C7H9AgI2N (P-1, 40 atoms per cell, 298 K, diffraction) by measurement -> conventional cell volume 548.3 Å³, or 13.71 Å³ per atom